First-principles data

[r²SCAN] Sc2CoGe3 in Cm: bare Drude plasma energy = 2.96 eV, lowest bare plasma energy over all polarisations = 2.40 eV, lowest plasmon excitation energy = 17.03 eV, total solar absorptance of an opaque surface = 43 %, daylight transmittance of a 10 nm film = 22 %, energy width ΔE of the hyperbolic window = 0.00 eV
[r²SCAN] Zn15Ga in P-6m2: superconducting gap Δ = 0.27 meV, relative width of the superconducting gap distribution = 62 %, London penetration depth λL = 32 nm, superconducting coherence length = 620 nm, electronic heat capacity coefficient renormalised by electron-phonon coupling = 12 mJ/(K² mol of formula units), N(EF) for both spins = 0.20 per eV per atom
[HSE] Ag0.367Cu0.633GaO2 in R-3m, #166, substitutionally disordered alloy: computed electronic band gap Eg with SOC included = 2.20 eV, smallest vertical energy gap at the Brillouin-zone points calculated = 3.52 eV, computed band gap bowing parameter = 0.48 eV
[r²SCAN + SOC] Zr2Co2Pt in P4/mbm, #127: Co orbital magnetic moment (spin quantization axis along c) = 0.045 μB, orbital moment μL of Co for spins parallel to the a axis = 0.053 μB
[r²SCAN] Ba2Pd3AgIn4 in P-4m2, #115: formation enthalpy = -0.60 eV atom⁻¹
[r²SCAN+rVV10] Ac4N2Te2Se in C2/m, #12: mh* (3° from a*) = 0.33 m₀, hole eff. mass (3° from c) = 1.0 m₀, hole effective mass along the b axis = 4.3 m₀
[r²SCAN+rVV10] LiAgCuBr4 in Imma: formation enthalpy = -0.75 eV atom⁻¹
[r²SCAN] Ba3(PO4)2 in R-3m: mean atomic volume = 14.7 A^3/atom; vs observed: volume 14.54 Å³/atom (diffraction)
[r²SCAN+rVV10] CdSe in P6_3mc, #186: valence-band hole effective mass within the ab plane = 1.0 m₀, hole effective mass along the c axis = 1.2 m₀; vs observed: CdSe (hexagonal, P63mc): hole mass 0.45 m_e (in the basal plane, 298 K); CdSe (wurtzite, P63mc): hole mass 1.1 m_e (along c, A valence band)
[r²SCAN with HSE06 band edges] ZnAu2F8 in P21/c, interstitial F: (0/-1) defect level above the top of the valence band = 2.10 eV, (0/-1) defect level below the bottom of the conduction band = 1.82 eV
[HSE] LaCuTeS in P2_1/c, #14, substitutional N on the Te site: (0/-1) defect level above the top of the valence band = 0.01 eV, (0/-1) defect level below the bottom of the conduction band = 1.05 eV
[r²SCAN] Ta6CrGa2 in P-62m, #189: EFG Vzz (Cr) = 5.44 ×10²¹ V/m², ηQ(Cr) = 0.00, magnitude of the Cr quadrupole coupling constant = 19.7 MHz, highest-frequency Cr NQR line = 9.86 MHz, EFG Vzz (Ga) = 7.52 ×10²¹ V/m², ηQ(Ga) = 0.00